Computed values

1. Na2O8Ru3 in No. 12: HSE06 theoretical bandgap 1.53 eV
2. CNbSnV(11-20) surface in No. 187, 7.9 Å thick film: HSE12 theoretical bandgap 0.00 eV
3. AlAs3Ga2 in No. 156: r2SCAN theoretical bandgap 1.25 eV
4. SbSi2Te3Y6 in No. 12: r2SCAN+rVV10 theoretical bandgap 0.00 eV
5. α-O5V2, r2SCAN+rVV10 optimized structure: r2SCAN with its own U and V theoretical bandgap 3.53 eV [measured: optical gap 2.2 eV (orthorhombic, single crystal, optical absorption edge)]
6. O6SrTa2 in No. 123, (001)-plane biaxial strain: +2%: r2SCANh theoretical bandgap 3.35 eV [measured: unstrained O6SrTa2 (Pnma): band gap 4.4 eV (powder, diffuse-reflection absorption spectroscopy)]
7. BaMg2Si2 in I4/mmm: r2SCAN+SOC theoretical bandgap 0.00 eV
8. C16H14F2O3S in P1: HSE06 theoretical bandgap 3.97 eV
9. AlFHgS in No. 156: DD-RSH-CAM theoretical bandgap 2.11 eV
10. Cr4LaO12Y3 in No. 6: r2SCAN+U theoretical bandgap 2.96 eV
11. tetragonal YOF in P4/nmm: HSE06 theoretical bandgap 6.63 eV [measured: YOF (R-3m): band gap 7.2 eV (powder)]
12. MoV3, (100) film, parent-cubic {100} orientation, thickness of about 9 Å, with replacement of the outermost vanadium by niobium: HISS theoretical bandgap 0.00 eV